{"formula": "Y3Os2O10", "sg": "P-1", "xc": "DFT-HSE06", "computed bandgap [eV]": 0.13}
{"formula": "rhombohedral ordered Ga0.5Al0.5N", "sg": "R3m, No. 160", "xc": "HSE12s", "computed bandgap [eV]": 4.20}
{"formula": "antiperovskite Ba3SnO", "case": "+3% biaxial strain in the (001) plane", "xc": "r2SCANh+SOC", "computed bandgap [eV]": 0.33}
{"formula": "scheelite LiLuF4", "experimental value": "band gap = 11.0 eV (scheelite)", "xc": "r2SCANh", "computed bandgap [eV]": 9.52}
{"formula": "rhombohedral lutetium bismuth oxide (LuBiO3)", "sg": "R3c, No. 161", "xc": "GW (G0W0@r2SCAN)", "computed bandgap [eV]": 4.54}
{"formula": "cubic sodium lithium gallium fluoride (Na2LiGaF6)", "sg": "Fm-3m, No. 225", "xc": "DD-r2SCANH", "computed bandgap [eV]": 12.24}
{"formula": "LiBr·H2O", "sg": "Pmma", "xc": "DFT-HSE06", "computed bandgap [eV]": 5.79}
{"formula": "Am2AtBr3", "sg": "P63mc", "xc": "DFT-HSE06", "computed bandgap [eV]": 1.88}
{"formula": "tetragonal Ba2AgIn3Al4 intermetallic", "sg": "P-4m2, No. 115", "xc": "DFT-r2SCAN", "computed bandgap [eV]": 0.00}
{"formula": "monoclinic zinc vanadium oxide (ZnV2O6)", "sg": "C2, No. 5", "experimental value": "ZnV2O6 (C2/m): band gap = 2.09 eV (powder, diffuse reflectance)", "xc": "DFT-HSE06", "computed bandgap [eV]": 4.11}
{"formula": "HfZr2SiC4", "sg": "P3m1", "case": "+1.5% biaxial strain in the (11-20) plane", "xc": "DFT-r2SCAN", "computed bandgap [eV]": 0.85}
{"formula": "trigonal yttrium gallium tin oxide (Y3Ga5SnO14)", "sg": "P321, No. 150", "xc": "DFT-HSE06", "computed bandgap [eV]": 5.08}
{"formula": "tetragonal K5AuO2Te", "sg": "P4/mmm, No. 123", "xc": "DFT-HSE06", "computed bandgap [eV]": 2.47}
{"formula": "MgZrPt2Sb2", "sg": "I-42d", "xc": "DFT-r2SCAN", "computed bandgap [eV]": 0.35}
{"formula": "Bi(HSeO3)(SeO3)", "sg": "Cc", "xc": "DD-r2SCANH with spin-orbit coupling", "computed bandgap [eV]": 5.74}
{"formula": "HfSeS", "sg": "P3m1", "xc": "DFT-HSE06", "computed bandgap [eV]": 1.43}